DFT results

[DFT-PBEsol] Mo3Nb2Zr in P4/mmm, no. 123, on the lattice of TiNb2Mo3: calculated band gap = 0.00 eV
[DFT-r2SCAN] K5RbF6 in C2/m, no. 12: electron effective mass = 0.54 electron masses
[r²SCAN with HSE06 band edges] Cu4SiP8 in I41/a, no. 88, selenium at the phosphorus position, site 16f at 0.09 0.14 0.37, in the growth that favours it most: formation energy with Fermi level in mid gap = 1.07 eV
[DFT-r2SCAN] V2O(PO4) in I41/amd: site moments (V) = 1.91 μB; vs lab value: V2O(PO4) (C2/c): ordered moment 1.4 μB (single crystal, for V, 4 K, single-crystal neutron diffraction)
[DFT-r2SCAN] Hf2ZrNi2 in P4/mbm: mean Bader charge (Hf) = 1.26 e, mean Bader charge (Zr) = 0.78 e, mean Bader charge (Ni) = -1.65 e
[r²SCANh] calcium orthostannate in Pbam, no. 55, gallium at the tin position, 1 in 8: calculated widest gap near the Fermi level = 3.844 eV, net spin moment of the cell = 1 μB, largest spin moment on one atom = 0.132 μB; vs lab value: undoped Ca2SnO4 (Pbam): band gap 5.05 eV
[r²SCAN+rVV10] C16H12MnN8 in C2/c, no. 15: bulk over shear modulus = 3.41, longitudinal sound speed = 3.50 km/s, transverse sound speed = 1.61 km/s, mean sound speed = 1.81 km/s, Debye temperature = 242 K, minimum lattice thermal conductivity = 0.75 W/(m K)
[r²SCAN+rVV10 with HSE06 band edges] F-43m CdSe(110) covered by F-43m LiZnN(110): valence offset (film less substrate) = 0.30 eV, conduction offset (film less substrate) = 0.81 eV